crystal; space group; system; functional; remark; result; observed
Cu2HgSiTe2Se2; Fmm2; -; r2SCAN+rVV10 shifted to the HSE06 gap; -; "calculated onset energy in excess of the band gap E_g 0.18 eV; threshold energy for direct absorption of 10 per micrometer 1.83 eV; 589 nm absorption coefficient due to k-conserving transitions 15 per μm; ideal solar cell efficiency for a 0.5 μm thick absorber with direct absorption only 21.3 %"; -
Ir2Zr; I41/amd, No. 141; -; r2SCAN meta-GGA; -; mean atomic volume 16 Å^3/atom; Ir2Zr (Fd-3m): volume 16.61 Å³/atom (diffraction)
RuMgYb2O6; R-3, No. 148; -; r2SCAN shifted to the HSE06 gap; -; "threshold energy for direct absorption of 10 per micrometer 1.89 eV; ideal solar cell efficiency for a 0.5 μm thick absorber with direct absorption only 23.8 %"; -
CuScBaTe3; P21/m, No. 11; -; r2SCAN meta-GGA; without LO-TO splitting; highest Γ-point phonon frequency 228 cm⁻¹; -
AlRu2Y3; P4/mmm, No. 123; -; HSE06 hybrid DFT; -; mean atomic volume 21 Å^3/atom; -
InAlSb2; I-42d; -; r2SCAN and r2SCAN+rVV10; -; "largest electro-optic tensor element r_ij 3.91 pm/V; (n³r)_max 163 pm/V; max. EO figure of merit n³r/ε_r (ε_r parallel to the field) 11.9 pm/V"; -
Co4WTa; P-3m1, No. 164; -; EV93; -; near-Fermi-level density of states (DOS, window half-width ≈ 0.4 eV) 1.466 states/eV per atom; -
K5AgO2Se; P4/mmm; -2% uniaxial strain along [001]; r2SCAN meta-GGA; doubtful; reciprocal of the direction-averaged inverse hole effective mass 2.137 m₀; -
AlRu3Si2; P4/mmm, No. 123; -; r2SCAN meta-GGA; -; "4d-projected local density of states at the Fermi level per eV per ruthenium atom 0.30; 3p-projected local density of states at the Fermi level per eV per aluminum atom 0.097; 3p-projected local density of states at the Fermi level per eV per silicon atom 0.083"; -
trigonal Co2AlSi2(01-11) contact on tetragonal Si3Ge(112) [diamond structure (110)]; -; -; r2SCAN+rVV10 with HSE06 band edges; this method failed a lab check: a barrier's change between two metals on one substrate; "Schottky barrier height for electrons 0.56 eV; Schottky barrier height for holes 0.26 eV"; -
BiMgRuO6; P-31c; at 300 K; r2SCAN meta-GGA; -; "κ_L along a in a single 100 nm grain 3.8 W/m-K; single-grain lattice thermal conductivity κ_l (b axis, 100 nm grain) 3.8 W/m-K; intragrain lattice thermal conductivity along c for a grain size of 100 nm 2.0 W/m-K"; -
Sn3NiZr5; P63/mcm, No. 193; -; r2SCAN meta-GGA; -; (ρλ)_max (worst transport axis) 31.5 ×10⁻¹⁶ Ω m²; -
InCuSrS3; P21/m, No. 11; strontium-on-indium antisite defect (Sr(In)), optimal growth conditions for forming the defect; r2SCAN with HSE06 band edges; further charges may be stable; E_form at the VBM (q = -1) 1.00 eV; -
ZnAg2Y3; P4/mmm, No. 123; -; r2SCAN meta-GGA; -; (ρλ)_max (worst transport axis) 16.6 ×10⁻¹⁶ Ω m²; -
(100)-oriented Cu2Co5 surface; Immm, No. 71; 3.7 Å thin film; DFT (PBEsol); -; E_vac − E_F 4.5 eV; -
La6C2NSe3; C2/m, No. 12; -; r2SCAN meta-GGA; -; "d_NN(La–N) 2.71 Å; d_NN(La–C) 2.73 Å; d_NN(La–Se) 3.08 Å"; -
Cu2InF6; Pnnm; -; r2SCAN+U; -; "absolute difference between majority- and minority-spin VBM energies 1.98 eV; energy of the other spin channel's band edge above the conduction band minimum 0.77 eV"; -
NiMoTi2; Fm-3m, No. 225; -; r2SCAN meta-GGA; -; "D_calc 7.206 g/cc; mean nearest-neighbor separation 2.656 Å; unit-cell parameter a 6.134 Å; average of the 8 shortest interatomic distances from the Ni site 2.656 Å"; -
Ni3Zn; P4/mmm; -; SCAN; -; "near-Fermi-level density of states (DOS, window half-width ≈ 0.2 eV) 0.838 states/eV per atom; mean magnitude of the group velocity on the Fermi surface 3.257 10⁵ m/s; spin polarisation of the electronic states near the Fermi level -61.34 %; largest local spin magnetic moment μ_spin 0.846 μ_B"; -
modified spinel zinc silicate; -; -1.2% biaxial strain parallel to (100); r2SCAN meta-GGA; -; "reciprocal of the direction-averaged inverse hole effective mass 1.230 m₀; total energy per atom referenced to zero strain 2.987 meV/atom; mean in-plane stress σ_∥ (positive = tensile) -3.972 GPa"; -
LiNaK2Te2; P-4m2, No. 115; -; DFT (PBEsol); -; mean atomic volume 32 Å^3/atom; -
NaPuMoO4(SeO4); I-4; -; r2SCAN shifted to the HSE06 gap; -; "refractive index perpendicular to the c axis at 589 nm 2.00; refractive index along the c axis at 589 nm 2.04"; -
r-Al2Ti; -; -; r2SCAN meta-GGA; -; "D_calc 3.59 g/cc; formation energy with respect to competing phases -20 meV/atom; E_coh 4.43 eV atom⁻¹; DOS at E_F 0.33 per eV per atom"; density 3.512 g/cm³ (X-ray density)
BaYMg17; R3m; -; r2SCAN meta-GGA; -; enthalpy of formation 0.0 eV atom⁻¹; -
BiGa4Sb2Te; I-42m, No. 121; -; r2SCAN+rVV10; -; calculated electronic band gap E_g with SOC included 0.00 eV; -
SnHfBa2O6; Fm-3m, No. 225; -; r2SCAN meta-GGA; -; "electron polaron coupling constant α 1.79; polaron binding energy for electrons 116 meV; polaron-renormalized electron effective mass 0.53 m₀; Fröhlich coupling constant α for holes 3.93; polaronic binding energy of a hole 263 meV; hole polaron effective mass 5.1 m₀"; -
SnAg2Se3; Cm, No. 8; neutral native selenium interstitial (Se(i)), 36 atoms per supercell; HSE06 hybrid DFT; -; "calculated width of the largest electronic gap close to E_F 0.918 eV; calculated energy of the lowest unoccupied state relative to the highest occupied state 0.918 eV"; undoped SnAg2Se3 (phase not stated): band gap 0.81 eV (293 K, photoelectric measurements)
PdIr2Rh4; R-3m, No. 166; -; r2SCAN meta-GGA; -; bulk modulus K 290 GPa; -
ThPb3Na2Te6; C2/m, No. 12; -; r2SCAN+rVV10; -; "convex hull distance ΔE_hull 13 meV/atom; E_coh 3.65 eV atom⁻¹; D_calc 6.85 g/cc; DFT+SOC formation energy -0.856 eV atom⁻¹"; -
MnAg18N6Se5O18; P1, No. 1; -; r2SCAN meta-GGA; -; "shear modulus 10 GPa; Young's modulus of elasticity 28 GPa"; -
Cr2CuBaO8; P-1, No. 2; -; r2SCAN+U; -; magnetic moment 0.1 Bohr magnetons per atom; -
V4P3; Cmcm, No. 63; -; r2SCAN meta-GGA; -; "3d-projected local density of states at the Fermi level per eV per vanadium atom 0.89; 3p-projected local density of states at the Fermi level per eV per phosphorus atom 0.074"; -